Computed values

Q: What does PBEsol give for TiMo2RuN4 (space group P-3m1)?
A: The formation enthalpy is -0.62 eV per atom.

Task: estimate the r2SCAN result for Ga₂InY₂Sb₅ (space group #107).
Answer: formation enthalpy -0.44 eV per atom

Q: What does r²SCAN+rVV10 give for Sr8Bi3AsI4 (space group R-3m)?
A: The formation enthalpy is -1.52 eV per atom.

Task: estimate the BLYP result for karrooite (Ti₂MgO₅).
Answer: formation enthalpy -3.17 eV per atom
Experimentally, Ti2MgO5 (Cmcm) has a formation enthalpy of -2509 kJ/mol (298 K, NIST-JANAF thermochemical tables).

Q: What does r²SCANh give for InBa₂SbTe₅ (space group #62)?
A: The formation enthalpy is -1.17 eV per atom.

Task: estimate the r2SCAN result for GaZn₂Nb (space group #63).
Answer: formation enthalpy -0.16 eV per atom

Q: What does r2SCAN give for Sc6NiSn2 (space group P-62m)?
A: The formation enthalpy is -0.55 eV per atom.

Q: What does r2SCAN give for Ag8Ga3 (space group C2/m)?
A: The formation enthalpy is 0.02 eV per atom.